Computed values

CsTaSBr4(100) surface (C2, monoclinic), 5.6 Å thick film by HSE -> calculated bandgap energy 3.18 eV
BaMn2Ge2 (I4/mmm), (100) surface, 6.0 Å film by GGA-PBEsol -> calculated bandgap energy 0.00 eV
Sc4Te4Se (C2/m, monoclinic) by HSE -> calculated bandgap energy 0.00 eV
ordered Rb0.5K0.5FeI4 (C2/m, monoclinic) by HSE -> calculated bandgap energy 2.23 eV
Sn2Pb11Si (R3m, rhombohedral) by GGA-PBEsol -> calculated bandgap energy 0.00 eV
Mn2InO4 (I41/amd, tetragonal) by HSE -> calculated bandgap energy 0.00 eV
Rb2BaBi2O7 (I4/mmm, tetragonal) by HSE -> calculated bandgap energy 0.45 eV
GaAl2PBi2 (P3m1, trigonal) by r²SCAN -> calculated bandgap energy 0.00 eV
TlIn5GaO9F3 (P1, triclinic) by an optimally tuned hybrid with spin-orbit coupling -> calculated bandgap energy 2.93 eV
SrAlSi2 (P-3m1, trigonal), using the LaAlSi2 cell parameters by SG4 -> calculated bandgap energy 0.00 eV
NiMnNp2S5 (Cmc21, orthorhombic) by r²SCAN -> calculated bandgap energy 0.00 eV
Zn2Ge3O8 (P4332) by HSE -> calculated bandgap energy 4.58 eV
CsCu2IBrCl (P21/m, monoclinic) by r²SCAN+rVV10 -> calculated bandgap energy 2.38 eV
Na2SnGeO5 (P4/nmm) by HSE -> calculated bandgap energy 3.74 eV
ordered FrZn0.5Cd0.5As (Amm2, orthorhombic) by GGA-PBEsol -> calculated bandgap energy 0.00 eV
CoPSe (cobalt phosphoselenide) (P21/c, monoclinic) by HSEsol -> calculated bandgap energy 0.85 eV
MnSbF2 (R-3m, rhombohedral) by HSE -> calculated bandgap energy 0.00 eV
BeS2 (Pa-3) by HSE -> calculated bandgap energy 2.54 eV
double perovskite strontium aluminum niobate, +3% (001) biaxial strain, out-of-plane dimension fixed by AM05 -> calculated bandgap energy 2.93 eV
C6H8O4 (P1, triclinic) by TASK -> calculated bandgap energy 3.91 eV
SnSO4 (stannous sulfate) (Pnma, orthorhombic) by HSE -> calculated bandgap energy 5.60 eV
Rb4Au2O (C2/m, monoclinic) by HSE -> calculated bandgap energy 1.54 eV
YAgSe2 (P-421m, tetragonal) by r²SCAN+D3(BJ)-ATM -> calculated bandgap energy 1.35 eV
Na3Eu2(BO3)3 (Amm2) by HSE -> calculated bandgap energy 3.06 eV
CaFe2O4-type strontium scandate by HSE -> calculated bandgap energy 5.17 eV
C13H9NO3 (P-1) by r²SCAN+rVV10 -> calculated bandgap energy 2.53 eV
Ba2Cu4Sn3Bi (P-4m2, tetragonal), using the Ba2Pd4Sn3Bi cell parameters by HSE -> calculated bandgap energy 0.00 eV
La2SnSe (R-3m) by r²SCAN -> calculated bandgap energy 0.00 eV
orthorhombic silicon phosphide, using the r2SCAN-rVV10 relaxed structure by LC-ωPBE -> calculated bandgap energy 6.27 eV [experiment: band gap 1.71 eV]
Mg3AuGa3 (C2/m, monoclinic) by r²SCAN -> calculated bandgap energy 0.00 eV
Y2CoPtO6 (P21/c) by HSE -> calculated bandgap energy 3.44 eV
Ba3Zn2P4 (C2/m, monoclinic) by HSE -> calculated bandgap energy 0.23 eV